Task: estimate the PET-OMat-S (machine-learned potential) result for tetragonal TiNb3C2N2 (space group I4/mmm).
Answer: E_f -0.9 eV atom⁻¹

Task: estimate the DFT (r2SCAN) result for Rb2TlCdF6 (space group I4/m).
Answer: E_f -2.5 eV atom⁻¹

Q: What does SG4 give for orthorhombic Y3Sn2Ge2 (space group Cmcm)?
A: The calculated energy gap is 0.0 eV.

Q: What does PBE0 give for cubic GdIn3 (space group Pm-3m) (remark: in its own antiferromagnetic order)?
A: The net spin moment is 0.0 Bohr magnetons per atom.

Task: estimate the DFT (r2SCAN) result for tetragonal EuYbH2Br2 (space group P4mm).
Answer: average Bader volume per Eu atom 19.6 Å3, average Bader volume per Yb atom 16.9 Å3, average Bader volume per H atom 9.5 Å3 and average Bader volume per Br atom 32.9 Å3

Task: estimate the r²SCAN+U result for monoclinic AcMnTeO6 (space group Cc).
Answer: E_f -2.3 eV atom⁻¹

Task: estimate the DFT (r2SCAN) result for a cubic V6CoNi(312) slab (space group Pm-3) (nonmagnetic calculation).
Answer: work function Φ 4.0 eV

Task: estimate the DFT (r2SCAN) result for tetragonal RhPt2Cu (space group I4/mmm).
Answer: Rh-site V_zz 1.67 ×10²¹ V/m², EFG asymmetry parameter η at the Rh site 0.00, Cu-site V_zz 1.36 ×10²¹ V/m², EFG asymmetry parameter η at the Cu site 0.00, magnitude of e²qQ/h at the Cu site 7.25 MHz and highest NQR transition frequency for Cu 3.63 MHz

Q: What does r²SCAN, for the best-conducting or the mean polarisation give for tetragonal LaMg4Zn2 (space group P42/mnm)?
A: The energy ħω_pl of the lowest plasma resonance (highest-conductivity or mean polarisation) is 11.42 eV.

Q: What does DFT (r2SCAN) give for cubic Li2AgSb (space group F-43m)?
A: The cell volume per atom is 18 Å³ per atom.
As measured, it has a volume of 17.83 Å³/atom (diffraction).

Q: What does DFT-LDA give for VPb2I6 (space group C2/m)?
A: The net spin moment is 0.3 Bohr magnetons per atom.

Q: What does DFT (r2SCAN) give for rhombohedral Y2Pd3Au3 (space group R32)?
A: The mean interband ε″ (800–2500 nm) is 20.

Q: What does DFT (r2SCAN) give for ZrAuAl (space group F-43m)?
A: The electron effective mass m* is 0.41 m0.

Task: estimate the DFT (r2SCAN) result for Ti3Si (space group Pmmn).
Answer: average Bader volume per Ti atom 12.9 Å3 and average Bader volume per Si atom 22.9 Å3

Q: What does TM give for cubic Ba3InO (space group Pm-3m)?
A: The cell volume per atom is 32 Å³ per atom.

Q: What does DFT (r2SCAN) give for La2MgPdO6 (space group P21/c)?
A: The elastic modulus c44 is 80.1 GPa, the elastic modulus c55 is 73.7 GPa, the elastic modulus c66 is 90.3 GPa, the elastic modulus c15 is -7.6 GPa, the elastic modulus c25 is -4.5 GPa and the elastic modulus c35 is 6.4 GPa.

Task: estimate the AM05 result for trigonal NaCu4S4 (space group P-3m1).
Answer: DOS within ~0.2 eV of E_F 0.282 states/eV per atom

Q: What does HSE06+D3 give for rhombohedral Ca2AsPS6 (space group R3)?
A: The highest Γ-point phonon frequency of the simulation cell is 585.9 1/cm and the mixing energy relative to CaPS3 and CaAsS3 in the R-3 structure is 3.187 meV/atom.

Q: What does r²SCAN+rVV10 give for SiC(110) [F-43m] on a rhombohedral BaSnF6(11-20) substrate?
A: The work per unit area to separate the interface into two free surfaces is 1.78 J/m^2, the shortest interatomic distance across the interface is 1.63 angstrom and the interface dipole potential is 1.00 eV.

Q: What does DFT (r2SCAN) give for Pd9AuZn2 (space group P4/mmm)?
A: The electronic density of states at the Fermi level N(E_F) is 0.93 per eV per atom.

Q: What does r²SCAN+SOC give for holes in TbH2Br (space group R-3m)?
A: The S at carrier concentration 1e+18 cm⁻³ and T = 300 K is 421 μV/K, the S at carrier concentration 1e+19 cm⁻³ and T = 300 K is 224 μV/K and the S at carrier concentration 1e+20 cm⁻³ and T = 300 K is 53 μV/K.

Task: estimate the r²SCAN+rVV10 result for orthorhombic SO2Cl2 (space group Fdd2) (remark: has imaginary modes; without LO-TO splitting).
Answer: ω_max(Γ) 1421 1/cm

Task: estimate the GFN1-xTB (tight binding) result for rhombohedral Ge7Si2C (space group R3m) (at 12 GPa).
Answer: cell volume per atom 19 Å³ per atom

Q: What does DFT (r2SCAN) give for a-ZrO2 covered by BaCu (remark: a learned potential made the glass)?
A: The vacuum WF of the gate electrode with the dielectric removed is 2.344 eV and the ideal work of separation with unrelaxed surfaces is 2.530 J/m^2.